Task: estimate the r2SCAN with independent particles and r2SCAN's gap result for trilithium arsenide in P63/mmc.
Answer: ion-clamped dielectric constant within the independent-particle approximation (IPA) 6.89 and spread in the absorption edge across light polarizations 0.16 eV

Task: estimate the DFT (PBEsol) result for GaBAsSb in R3m (+1.6% (0001) biaxial strain).
Answer: GH 56.08 GPa, modulus of elasticity (Hill average) 134.2 GPa, single-crystal elastic constant C11 151.9 GPa, single-crystal elastic constant C12 32.55 GPa and single-crystal elastic constant C13 29.00 GPa

Task: estimate the DFT (PBE) result for intermetallic Li8Al in P-3m1.
Answer: calculated density 0.83 g/cm³, E_coh 1.86 eV per atom and density of states at the Fermi level 0.45 per eV per atom

Q: What does G0W0 from r2SCAN, before the exciton give for Na4P2Se6 in Cmce?
A: The computed Eg (G0W0, no excitonic correction) is 3.78 eV.

Task: estimate the DFT (r2SCAN) result for AuP in I41/acd.
Answer: mean atomic volume 25.1 A^3/atom

Task: estimate the DFT (PBE) result for wolfram.
Answer: mean atomic volume 16.1 A^3/atom
In experiments on it, the volume is 15.85 Å³/atom (298 K, diffraction).

Q: What does DFT (PBEsol) give for NaHS in P21/m (+3.6% shear strain between [001] and [010]) (remark: without LO-TO splitting)?
A: The highest Γ-point phonon frequency is 2499 cm^-1.

Q: What does PBEsol with the coupling to phonons give for intermetallic LaNiPb in I41md?
A: The γ is 9.13 mJ/(mol K²).

Q: What does r2SCAN+U give for Fe5(PO4)3(OH) in P21?
A: The mean atomic volume is 10.4 A^3/atom.

Task: estimate the TPSS result for tetragonal rutile tin(IV) oxide (+1.5% (001) biaxial strain).
Answer: computed smallest valence-to-conduction band gap at the same k-point 0.850 eV
When unstrained SnO2 (P42/mnm) is measured, the band gap is 3.5 eV (approximate).

Q: What does hybrid DFT (HSE06) give for gold(III) phosphate in C2/c?
A: The computed smallest direct gap is 3.56 eV.

Q: What does DFT (PBEsol) give for Ti2Se2S in Immm?
A: The calculated density is 5.19 g/cm³ and the density of states at the Fermi level is 0.60 per eV per atom.

Task: estimate the DFT (r2SCAN) result for Ge in P43212.
Answer: calculated density 5.77 g/cm³, decomposition energy ΔEd (compound minus competing phases) 177 meV/atom and E_coh 3.70 eV per atom
Experiment gives it a density of 5880 kg/m³, or 5.88 g/cm³ (γ, tP12, metastable, decompressed from high pressure). Experiment gives Ge (Fd-3m) a cohesive energy of 3.88 eV per atom (sublimation energy).

Task: estimate the DFT (PBE) result for Na3Li4Cu2Cl11 (sodium lithium copper chloride) in P-1 (compare: mixture).
Answer: DFT-PBE atomic volume 22.65 A^3/atom, PBE formation energy -1.432 eV per atom and maximum atomic magnetic moment (PBE) 0.49 μ_B

Q: What does PBE+rVV10L give for a sheet of NbSeTe in P-3m1 (number of layers: 3)?
A: The DOS near EF (about ±0.2 eV) is 1.006 states/eV per atom.

Q: What does DFT (PBEsol) give for NiAs-type palladium monoantimonide?
A: The single-crystal elastic constant C13 is 91.36 GPa, the single-crystal elastic constant C33 is 188.2 GPa, the single-crystal elastic constant C44 is 46.86 GPa, the direction-averaged Drude plasma frequency is 6.770 eV, the basal-plane Drude plasma energy ħω_p is 6.844 eV and the intraband plasma energy for polarisation parallel to the c axis is 6.620 eV.

Q: What does DFT (PBEsol) give for Ba2TiSnO6 (barium titanium tin oxide) in Amm2 (+2.4% [100] uniaxial strain, lateral dimensions fixed)?
A: The static dielectric constant ε0 is 32.9.

Task: estimate the PBE+D3 result for B2 CuZn.
Answer: mean atomic volume 12.4 A^3/atom
When it is measured, the volume is 12.77 Å³/atom (diffraction).

Task: estimate the DFT (r2SCAN) result for intermetallic TaMo4 in I4/mmm.
Answer: total solar absorptance of a smooth, flat surface 35 %, −Re(ε)/Im(ε) at a wavelength of 633 nm 0.05, optical reflectivity at a wavelength of 633 nm 61 %, luminous transmittance in daylight (10 nm film) 14 %, reflectance contrast between polarisations at 633 nm 1 points and middle principal plasma frequency normalised by the highest 1

Q: What does DFT (r2SCAN) give for intermetallic RbPt2HgTl in Pmmm?
A: The calculated density is 11.43 g/cm³, the E_coh is 3.06 eV per atom and the density of states at the Fermi level is 0.36 per eV per atom.

Task: estimate the DFT (r2SCAN) result for V2As (vanadium arsenide) in I4/mmm.
Answer: calculated density 6.73 g/cm³, E_coh 4.62 eV per atom and density of states at the Fermi level 0.69 per eV per atom
As measured, V2As (phase not stated) has a density of 6.39 g/cm³.

Q: What does r2SCAN+rVV10 give for LiAl2SbN4 in Pc?
A: The calculated density is 4.31 g/cm³, the decomposition energy ΔEd (compound minus competing phases) is 78 meV/atom and the E_coh is 4.78 eV per atom.

Q: What does r2SCAN+rVV10 give for KLi2Cu3As2 (potassium lithium copper arsenide) in R-3m?
A: The mean atomic volume is 17.6 A^3/atom.

Task: estimate the hybrid DFT (HSE06) result for In4O4TeSe in Cmmm.
Answer: computed band-gap energy 0.00 eV

Task: estimate the MACE-MPA-0 (machine-learned potential) result for GaB2N2P in P3m1.
Answer: lowest q = 0 optical phonon frequency ν_opt (minus sign if imaginary) 139.4 cm^-1

Task: estimate the DFT (r2SCAN) result for Cr2NbWO8 (chromium niobium tungsten oxide) in Cm.
Answer: maximum on-site magnetic moment 2.35 μ_B

Task: estimate the DFT (r2SCAN) result for Li5TiN3 (lithium titanium nitride) in C2/m.
Answer: mean atomic volume 9.5 A^3/atom

Task: estimate the DFT (r2SCAN) result for Mg2ReH6 (magnesium rhenium hydride) in Fm-3m.
Answer: net magnetization 0.11 Bohr magnetons per atom

Q: What does DFT (r2SCAN) give for TaMoCAs in P3m1?
A: The mean atomic volume is 13.6 A^3/atom.

Q: What does DFT (r2SCAN) give for intermetallic LuZrZn2 in Fm-3m?
A: The mean atomic volume is 19.4 A^3/atom.

Task: estimate the r2SCAN+rVV10 result for Hg2InNbF6 in R-3m.
Answer: calculated density 6.45 g/cm³ and E_coh 4.01 eV per atom

Q: What does r2SCAN+rVV10 give for intermetallic CaBi2 in Cmcm?
A: The calculated density is 8.30 g/cm³, the decomposition energy ΔEd (compound minus competing phases) is -15 meV/atom, the E_coh is 3.08 eV per atom and the density of states at the Fermi level is 0.29 per eV per atom.